Simulation summary

PrBr3(10-10) (P6_3/m)/InGaZnO4(11-20) (R3m) interface / r2SCAN+rVV10 / W_sep 0.493 J m-2 / minimum distance across the interface d_min 2.30 Å / interface dipole potential step ΔV 0.618 eV
Zn2NI (space group Pnma, orthorhombic) / r2SCAN+rVV10 / formation energy per atom -0.35 eV per atom
RbNaTe (space group F-43m, cubic) / WC / electron effective mass 0.26 m_e
InSb (indium(III) antimonide) (space group Pbam, orthorhombic) / hybrid DFT (HSE06) / theoretical smallest valence-to-conduction band separation at the same k-point 0.45 eV [experiment: InSb (F-43m): band gap = 0.16 eV]
Au2Pd2V (space group I4/mmm, tetragonal) / DFT (r2SCAN) / theoretical energy gap 0.00 eV
Y2MgHfO6 (space group P21/c), (111) surface, ending in O over 2 O, O and O, from the bulk band edges / hybrid DFT (HSE06) / E_vac − E_CBM 1.31 eV
Ni7GdO12 (space group Im-3, cubic) / r2SCAN+U / unscreened Drude plasma frequency ħω_p 2.60 eV / solar absorptance at zero transmittance 63 % / visible transmittance T_vis at a film thickness of 10 nm 58 % / mean interband ε″ (800–2500 nm) 12
SnCu7 (space group Fm-3m, cubic) / DFT (PBEsol) / K_0 145 GPa
MoB-type tungsten monoboride, biaxially strained by +1% in the (110) plane / DFT (LDA) / density of states within about 0.2 eV of the Fermi energy 0.308 states/eV per atom
In2Au8Ag3 (space group Cmmm, orthorhombic) / DFT (r2SCAN) / bare plasma frequency ω_pl 6.18 eV / root mean square (RMS) electron velocity on the Fermi surface 9.96 ×10⁵ m/s / product of electrical resistivity ρ and carrier mean free path λ 14.0 ×10⁻¹⁶ Ω m² / lowest Drude plasma frequency 5.90 eV / maximum Drude plasma frequency 6.41 eV / resistivity × MFP along the best axis 13.3 ×10⁻¹⁶ Ω m²
SnPb4Se5(100) (space group C2/m, monoclinic), film thickness 6.2 Å / DFT (PBEsol) / surface formation energy 0.50 J m-2
Co5Sc12Te (space group Immm, orthorhombic) / DFT (r2SCAN) / total magnetic moment per atom 0.05 Bohr magnetons per atom
PtSn(10-10) (P6_3/mmc)/BaTiO3(010) (Amm2) interface / r2SCAN+rVV10 / minimum distance across the interface d_min 2.11 Å / interface dipole potential step ΔV 0.90 eV
Sm3PrS6 (space group P2_1/m, monoclinic) / r2SCAN+rVV10 (remark: 4f levels left out) / theoretical smallest valence-to-conduction band separation at the same k-point 1.28 eV
Ru/CdTe(110) metal-semiconductor junction / r2SCAN with HSE06 band edges (remark: this method failed a lab check: a barrier's change between two contacts on one III–V crystal; this method failed a lab check: a barrier's change between two nitrides or other such compounds on Si or Ge) / electron Schottky barrier -0.03 eV / hole Schottky barrier 1.27 eV
Sn2TiAl2Ca3O12 (space group I4_1/acd, tetragonal) / MPB, on r2SCAN with the gap of HSE06 / min. wavelength for anomalous dispersion (negative β_2) in a waveguide 612 nm
Ir3NpCs2O12 (space group R-3m, rhombohedral) / DFT (r2SCAN) / formation energy per atom -1.55 eV per atom
Al3YGe3 (space group R-3, rhombohedral) / DFT (r2SCAN) / C15 -8.6 GPa
Ni3Fe (space group I4/mmm, tetragonal) / DFT (r2SCAN) / worst-axis ρ_0λ 8.46 ×10⁻¹⁶ Ω m² / current spin polarization 76 %
ZnCu6Ni (space group P4/mmm, tetragonal) / MACE-MPA-0 (machine-learned potential) (remark: without LO-TO splitting) / highest optical phonon frequency at Γ 235 1/cm
C1b CoMnSb / DFT (r2SCAN) / volumetric mass density 7.83 g/cc / decomposition energy (negative if stable) 50 meV/atom / crystal binding energy relative to isolated atoms 3.62 eV per atom / DOS at E_F 0.68 per eV per atom
CuPt (space group P-6m2, hexagonal) / DFT (r2SCAN) / unscreened Drude plasma frequency ħω_p 7.15 eV / minimum Drude plasma frequency over polarization directions 5.26 eV / lowest bulk plasmon energy 13.11 eV / plasmonic quality factor −ε_1/ε_2 at 633 nm 0.55 / solar absorptance at zero transmittance 30 % / visible transmittance T_vis at a film thickness of 10 nm 25 %
VMoO5 (space group P4/n), O 1s core level / r2SCAN+U / binding energy E_B (E_VBM = 0) 529.42 eV
TiMo2HfO8 (space group P2/m, monoclinic) / hybrid DFT (HSE06) / theoretical energy gap 0.00 eV